B3 Ba5 Br1 O9 in #20 by an optimally tuned hybrid with spin-orbit coupling → calculated E_gap 6.8 eV
C7 Ge2 Nb6 Zr3 in #164 by PBEsol, quasi-harmonic to first order → αL (directional mean, 300 K, PBEsol) 6.4 ppm/K, mean linear CTE (300–1000 K, PBEsol) 7.5 ppm/K, average Grüneisen parameter at 300 K (PBEsol) 1.77, αV BT (300 K, PBEsol) 4.46 MPa/K
Ca1 Cd2 P2 in #164 by HSE06 → calculated E_gap 1.6 eV [expt.: band gap 1.58 eV (powder, photoluminescence)]
Be1 F4 K1 Li1 in #173 by r2SCAN, of the electrons alone, at long wavelengths → n_max − n_min 0.004, refractive index (RI) 1.343